Calculated properties

Calculations on a (100)-oriented orthorhombic PdSn$_3$ surface (Cmce) (2 Sn termination above Pd) with DFT-r2SCAN yield a vacuum work function of 4.5 eV.

Calculations on the (118) surface of YPt7Si2 (I4/mmm) with r²SCAN+rVV10 yield a vacuum work function of 5.0 eV.

Calculations on the (0001) surface of MgIr3Si7 (R-3c) (ending in 3 Si over Ir3Si) with DFT-r2SCAN yield a vacuum work function of 4.7 eV.

Calculations on a (110)-oriented Ba$_2$FeO$_6$W double perovskite surface (Fm-3m) with DFT-r2SCAN yield a vacuum work function of 3.5 eV.

With DFT-r2SCAN, we obtain for a (100)-oriented tetragonal Al$_4$Ga$_2$PdY surface (P4/mmm) (YPdAl$_2$ termination above Ga$_2$Al$_2$) a vacuum work function of 4.3 eV.

With DFT-PBEsol, we obtain for the (100) surface of ZrTiAs2Te2 (Imm2) (7.2 Å film) a vacuum work function of 4.6 eV.

Calculations on a (0001)-oriented hexagonal YZn$_5$ surface (P6/mmm) (YZn$_2$ termination above 3 Zn) with DFT-r2SCAN yield a vacuum work function of 4.3 eV.

With DFT-PBEsol, we obtain for a (100)-oriented tetragonal K$_3$NiO$_2$ surface (P4$_2$/mnm) (film thickness 6.0 Å) a vacuum work function of 1.9 eV.

With DFT-r2SCAN, we obtain for a (111)-oriented cubic Laves phase Ir$_2$Tm surface (half a plane of Tm termination above Ir) a vacuum work function of 3.9 eV.

Calculations on a (01-12)-oriented rhombohedral Ru$_4$Ti$_3$Zn surface (R-3m) (half a plane of Ti termination above 2 Ru) with DFT-r2SCAN yield a vacuum work function of 3.7 eV.

With DFT-r2SCAN, we obtain for a (001)-oriented monoclinic N$_6$TaZr$_5$ surface (C2/m) (3 Zr termination above 3 N) a vacuum work function of 4.5 eV.

With DFT-PBEsol, we obtain for a (10-11)-oriented rhombohedral Ir$_3$Sn$_4$ surface (R-3m) (film thickness 3.6 Å) a vacuum work function of 4.4 eV.

Calculations on a (111)-oriented cubic PrTh$_3$ surface (Pm-3m) with DFT-r2SCAN yield a vacuum work function of 3.6 eV.

Calculations on a (221)-oriented tetragonal BGaTa$_4$ surface (P4/mcc) with DFT-r2SCAN yield a vacuum work function of 4.2 eV.

With DFT-r2SCAN, we obtain for a (101)-oriented orthorhombic PbRa$_2$ surface (Pnma) a vacuum work function of 2.5 eV.

With DFT-r2SCAN, we obtain for a (11-20)-oriented trigonal FeGeMn surface (P-3m1) a vacuum work function of 4.5 eV.

With DFT-HSE06, we obtain for a (110)-oriented tetragonal Pd$_5$Pt$_4$Zn$_4$ surface (I4/m) (film thickness 6.8 Å) a vacuum work function of 4.9 eV.

With DFT (LDA), we obtain for a (100)-oriented tetragonal Ni$_2$SnU$_2$ surface (P4/mbm) (film thickness 6.7 Å) a vacuum work function of 3.7 eV.

With DFT-r2SCAN, we obtain for a (001)-oriented orthorhombic MgPd$_3$Sn surface (Cmcm) a vacuum work function of 4.5 eV.

With DFT-r2SCAN, we obtain for a (110)-oriented cubic Ni$_7$Pt surface (Fm-3m) (half a plane of Ni termination above Ni$_3$Pt) a vacuum work function of 4.6 eV.

Calculations on a (110)-oriented cubic Cd$_7$Zr surface (Fm-3m) with DFT-r2SCAN yield a vacuum work function of 4.0 eV.

With DFT-HSE06, we obtain for the (10-10) surface of BaNiGe2 (R-3m) (11.7 Å film) (remark: doubtful) a vacuum work function of 3.4 eV.

Calculations on a (01-18)-oriented rhombohedral Cu$_2$P$_3$Ti$_2$ surface (R-3m) with DFT-r2SCAN yield a vacuum work function of 4.5 eV.

Calculations on the (0001) surface of ScMgAu2Zn2 (P-3m1) (ending in Mg over AuZn) with DFT-r2SCAN yield a vacuum work function of 2.9 eV.

Calculations on a (100)-oriented cubic Be$_5$Fe surface (F-43m) (2 Be termination above Fe) with DFT-r2SCAN yield a vacuum work function of 4.8 eV.

Calculations on a (10-10)-oriented trigonal Au$_5$CuSn$_6$ surface (P-31m) (film thickness 19.3 Å) with DFT-HSE06 yield a vacuum work function of 4.5 eV.

Experiment gives IrTe2 (P-3m1) a work function of 5.3 eV (single crystal, (001) face, 298 K, photoemission secondary-electron edge). With r²SCAN+rVV10, we obtain for a (100)-oriented surface of cubic IrTe$_2$ (iridium ditelluride) (Pa-3) a vacuum work function of 4.6 eV.

Calculations on the (100) surface of La2Ir2Pt2P3 (I-4m2) (8.2 Å film) with DFT-HSE06 yield a vacuum work function of 4.1 eV.

Calculations on a (111)-oriented tetragonal Hf$_2$Si$_2$Zr surface (P4/mbm) with DFT-r2SCAN yield a vacuum work function of 4.2 eV.

With DFT-HSE06, we obtain for the (11-20) surface of Nb2VWC3 (R3m) (7.7 Å film) a vacuum work function of 3.7 eV.

Calculations on a (100) surface slab of AgCu$_2$Mg (~10 Å thick ({110} of the parent tetragonal lattice), outermost Ag replaced by Pd) with DFT-PBEsol (remark: doubtful) yield a vacuum work function of 4.1 eV.

Calculations on the (331) surface of Sc2CuAl (Fm-3m) with DFT-r2SCAN yield a vacuum work function of 3.6 eV.